compound; space group; system; theory; remark; result; measured
Dy2PdGe; P2_1/m; -; DFT (r2SCAN); -; "shear modulus of elasticity 44.1 GPa; E 114 GPa"; -
baddeleyite-type TiO2; P21/c; -; DFT (r2SCAN); -; "shear modulus of elasticity 98.6 GPa; E 251 GPa; Poisson's ratio ν 0.28; density 4.57 g/cm^3; B 180 GPa; universal anisotropy index A^U 0.69"; "density = 4.72 g/cm³ (akaogiite), bulk modulus = 304 GPa (powder, X-ray diffraction at 15-42 GPa); TiO2 (P42/mnm): Poisson's ratio = 0.28 (296 K, purity 99.6%, sample density 4.01 g/cm3); TiO2 (rutile, P42/mnm): shear modulus = 111 GPa; TiO2 (tetragonal): Young's modulus = 287 GPa (293 K, polycrystal average from single-crystal data)"
LaYCuGa; F-43m; -; DFT (r2SCAN); -; "imaginary part of the dielectric constant due to interband transitions at 0.5 eV 33; imaginary part of the dielectric constant due to interband transitions at 0.75 eV 78; imaginary part of the dielectric constant due to interband transitions at 1 eV 34; imaginary part of the dielectric constant due to interband transitions at 1.25 eV 26; imaginary part of the dielectric constant due to interband transitions at 1.5 eV 24; imaginary part of the dielectric constant due to interband transitions at 2 eV 16"; -
cubic double perovskite Ba2BiTaO6; -; valence-band holes; r2SCAN with spin–orbit coupling; -; "600 K Seebeck coefficient when doped to 1e+18 carriers per cubic centimeter 577 μV K⁻¹; 600 K Seebeck coefficient when doped to 1e+19 carriers per cubic centimeter 380 μV K⁻¹; 600 K Seebeck coefficient when doped to 1e+20 carriers per cubic centimeter 195 μV K⁻¹; 600 K Seebeck coefficient when doped to 1e+21 carriers per cubic centimeter 74 μV K⁻¹"; -
In6S2Se2Te5; C2/m; -; r2SCAN+D3(BJ); -; "density 6.003 g/cm^3; average nearest-neighbor distance ⟨d_NN⟩ 2.714 angstrom; a-axis length 21.44 angstrom; b 4.079 angstrom; lattice constant c 10.10 angstrom; conventional-cell β 103.9 degrees"; -
AgMg(110) on AlN(11−20) (wurtzite structure); -; -; r2SCAN+rVV10; -; interfacial spacing d 2.22 angstrom; -
Na6Cu3Ti2GeO12; Pc; -; r2SCAN+U; -; "shear modulus of elasticity 22 GPa; E 61 GPa"; -
CO2; Pnma; -; r2SCAN+rVV10; -; computed smallest direct gap 7.340 eV; -
Ba3Ni2Ga9; Immm; -; DFT (r2SCAN); -; "4p orbital population per Ga atom (occupied states) 2.4; barycentre of the filled part of the Ga 4p band referenced to the Fermi energy -3.12 eV"; -
Sr2Rh3IrSn4; P-4m2; -; DFT (r2SCAN); -; "L* 78; CIE 1976 a* coordinate -1; colour coordinate b* 8; C* (CIELAB color) 8"; -
Mg2HfZr3N6; C2; -; DFT (r2SCAN); -; "width of the transparency window above the lowest plasmon 0.00 eV; spectral bandwidth of optical hyperbolicity 0.00 eV; C* 26; perceptual lightness L* 38; CIE a* 20; color coordinate b* -17"; -
HfTi2Sb(010) slab; Cmcm; 10.0 Å film; DFT (r2SCAN); -; vacuum work function 3.2 eV; -
BaCuCrF6; C2; -; hybrid DFT (HSE06); -; computed E_g 2.8 eV; -
Hf4CoRh3; I4/mmm; -; DFT (r2SCAN); -; density of states at the Fermi level 0.72 per eV per atom; -
film of Pmc2_1 AlGaN2(100) [wurtzite (11-20)] on P6_3/mmc CuAlO2(11-20); -; -; r2SCAN+rVV10; -; "work of separation 2.15 J/m2; shortest interatomic distance across the interface 1.86 angstrom; interface dipole 0.54 eV"; -
In7Ga2Bi2; C2/m; -; DFT (r2SCAN); -; "EFG V_zz (Ga) 1.44 ×10²¹ V/m²; η of the EFG at Ga 0.65; magnitude of the Ga quadrupole coupling constant 5.94 MHz; highest-frequency Ga NQR line 3.17 MHz; EFG V_zz (Bi) 19.4 ×10²¹ V/m²; η of the EFG at Bi 0.08"; -
V4Au2CN; P-3m1; -; DFT (r2SCAN); -; DOS at E_F with SOC 0.57 per eV per atom; -
SrCa2YPd; P4/mmm; -; DFT (r2SCAN); -; "plasma frequency ω_p 2.63 eV; √⟨v_F²⟩ 4.07 ×10⁵ m/s; bulk resistivity × electron mean free path 30.9 ×10⁻¹⁶ Ω m²; min. plasma freq. 2.36 eV; ħω_p (max) 3.09 eV; electrical resistivity times electron mean free path (ρ·λ) for transport along the best axis 22.2 ×10⁻¹⁶ Ω m²"; -
glassy As36In13S31Sb20; -; -; r2SCAN with HSE06's shift; a learned potential made the glass; index of refraction (n) for 1550 nm light 4.055; -
HfVPd2Si4; P4/mmm; -; DFT (LDA); -; N(E) within ~0.2 eV of E_F 0.560 states/eV per atom; -
glassy ZrO2-Y2O3-TiO2 (22.3 mol% TiO2 and 11.7 mol% Y2O3, balance ZrO2); -; -; r2SCAN+rVV10; a learned potential made the glass; "mean Born effective charge of oxygen -2.56 e; mean Born effective charge of titanium 4.75 e; mean Born effective charge of yttrium 3.99 e; mean Born effective charge of zirconium 5.17 e"; -
NbBe12; I4/mmm; -; DFT (r2SCAN); -; "plasma frequency ω_p 4.69 eV; √⟨v_F²⟩ 6.33 ×10⁵ m/s; bulk resistivity × electron mean free path 16.3 ×10⁻¹⁶ Ω m²; min. plasma freq. 4.20 eV; ħω_p (max) 5.55 eV; electrical resistivity times electron mean free path (ρ·λ) for transport along the best axis 11.4 ×10⁻¹⁶ Ω m²"; -
ScIrZn; Cmcm; -; DFT (r2SCAN); -; "reflectance at 450 nm 40 %; reflectance at 550 nm 50 %; reflectance at 633 nm 55 %; reflectance at 650 nm 56 %"; -
szomolnokite (FeSO4·H2O); -; -; r2SCAN+D3; D3 may have made this false; "shear modulus of a randomly oriented polycrystal 25.5 GPa; polycrystalline Young's modulus E 66.4 GPa; polycrystalline Poisson's ratio ν 0.300; elastic modulus C11 131 GPa; elastic modulus C12 62.0 GPa; elastic modulus C13 37.2 GPa"; -